| crystal | symmetry | case | observed | functional | remark | result |
|---|---|---|---|---|---|---|
| orthorhombic SnCdAg2Te2Se2 | #42 | holes | - | HSE06+SOC | - | thermoelectric power (TEP) at 300 K with doping of 1e+18 per cubic centimetre 381 μV/K; thermoelectric power (TEP) at 300 K with doping of 1e+19 per cubic centimetre 208 μV/K; thermoelectric power (TEP) at 300 K with doping of 1e+20 per cubic centimetre 98 μV/K; thermoelectric power (TEP) at 300 K with doping of 1e+21 per cubic centimetre 51 μV/K |
| SnMo2S3Se3 | P3m1 | - | - | r²SCAN+D3(BJ) | - | formation energy from the elements -0.56 eV/atom |
| rhombohedral ZnAgPdSr | #160 | - | - | DFT (r2SCAN) | - | Drude plasma frequency 5.49 eV; root-mean-square Fermi velocity 8.23 ×10⁵ m/s; ρ0λ product 14.3 ×10⁻¹⁶ Ω m²; min. plasma freq. 3.63 eV; maximum plasma frequency 6.21 eV; ρλ along the most favorable axis 11.8 ×10⁻¹⁶ Ω m² |
| Sr2Sc2(B2O5)(BO3)2 | P-1 | - | - | DFT (r2SCAN) | - | theoretical density 3.65 g/cm3; formation energy with respect to competing phases 0 meV/atom; E_coh 6.73 eV/atom |
| cubic RuRb3H6 | #225 | at p = 3 GPa | - | PBEsol+DMFT | - | largest screened d-shell local moment in the paramagnetic phase 1.048 Bohr magnetons; instantaneous d-shell moment (maximum over sites) 1.476 Bohr magnetons |
| trigonal MnGeTeO6 | #163 | - | - | r²SCAN+U shifted to the HSE06 gap | - | refractive index in the long-wavelength limit 1.91; clamped-ion dielectric permittivity ε(∞) 3.64; refractive index n (λ = 589 nm) 1.94; Δn (long-wavelength limit) 0.068; birefringence (λ = 589 nm) 0.070; Abbe no. 36 |
| cubic Ga2IrLi | #225 | - | - | SG4 | - | formation energy from the elements -0.51 eV/atom |
| hexagonal HgCuAgY3Al3 | #174 | - | - | PET-MAD-S 1.6 (machine-learned potential) | without LO-TO splitting | ω_max(Γ) 286 cm⁻¹ |
| rhombohedral Y8AsP3Se4 | #166 | - | - | DFT (r2SCAN) | - | absorptive part of the interband relative permittivity at 3 eV 5.4; absorptive part of the interband relative permittivity at 5 eV 8.0 |
| montebrasite (LiAlPO5H) | - | - | volume = 8.90 Å³/atom (diffraction) | DFT (LDA) | - | average volume per atom 8.6 Å^3/atom |
| MgMoF5 | C2/c | - | - | r²SCAN+U shifted to the HSE06 gap | - | principal refractive index at 589 nm (axis inclined 21° to c) 1.53; n(589 nm) at 46° from the a axis 1.54; refractive index n along [010] at λ = 589 nm 1.56 |
| orthorhombic Sr2GeO4 | #70 | O self-interstitial (O_i) | - | r²SCAN with HSE06 band edges | - | (-2/-1) double acceptor level above the valence band 3.87 eV; (-2/-1) double acceptor level below the conduction band 1.36 eV |